First-principles data

Crystal, Space group, System, Theory, Remark, Highest zone-center phonon frequency [cm⁻¹], lab value
Ti5WO13, No. 2, -, hybrid DFT (HSE06), without LO-TO splitting, 993, -
SiGe9, I-4m2, -0.8% uniaxial strain along [110], DFT (PBEsol), without LO-TO splitting, 390, -
KAg2SbSe4, No. 121, "+1% biaxial strain in the (100) plane, other dimensions held", DFT (r2SCAN), without LO-TO splitting, 244, -
CuSiO3, Pmma, -, rVV10, not the ground state; without LO-TO splitting, 1020, -
BAl2PAs2, No. 71, -, hybrid DFT (HSE06), without LO-TO splitting, 368, -
beta-GaN, -, -, OFR2, without LO-TO splitting, 541, highest zone-centre phonon = 552 cm⁻¹
NaBeAs, No. 194, -, DFT (PBEsol), without LO-TO splitting, 584, -
MnAl3, P42/mnm, -, DFT (PBEsol), without LO-TO splitting, 429, -
MoSbOF9, P21/c, -, r²SCAN+rVV10, without LO-TO splitting, 1091, -
Ba3PdO4, No. 167, -, PET-OMat-S (machine-learned potential), without LO-TO splitting, 543, -
Sr3AgSbO6, R-3c, -, DFT (r2SCAN), without LO-TO splitting, 630, -
Sn2Ge3S2Te3, No. 8, -0.5% uniaxial strain along [100], DFT (r2SCAN), without LO-TO splitting, 253, -
ZrTa2Ti3, P4/mmm, -, DFT (PBEsol), without LO-TO splitting, 242, -
YGaF6, No. 225, -, DFT (r2SCAN), has imaginary modes; without LO-TO splitting, 653, -
Au4Cu4Ge, No. 139, -, DFT (PBEsol), without LO-TO splitting, 187, -
GaAl3N2P2, No. 156, -, WC, without LO-TO splitting, 690, -
V2TiSiC4, No. 156, +0.75% uniaxial strain along [0001], MACE-MPA-0 (machine-learned potential), without LO-TO splitting, 574, -
ordered W0.75Mo0.25S2, No. 187, -, r²SCAN+rVV10, without LO-TO splitting, 473, -
MgCdZnSe3, No. 44, -, DFT (PBEsol), without LO-TO splitting, 305, -
KRhSSe, No. 160, -, DFT (r2SCAN), without LO-TO splitting, 300, -
HgZnSeTe, No. 9, -, DFT (r2SCAN), without LO-TO splitting, 210, -
ZrAuSn2, No. 123, -, DFT (PBEsol), without LO-TO splitting, 189, -
In4BiSb3, No. 107, -, DFT (PBEsol), doubtful: it relaxed to a cell whose proportions differ from the given one's by over 8%; without LO-TO splitting, 141, -
Ta2Mn4GeSi, No. 123, -, DFT (r2SCAN), doubtful: it relaxed to a cell whose proportions differ from the given one's by over 8%; without LO-TO splitting, 322, -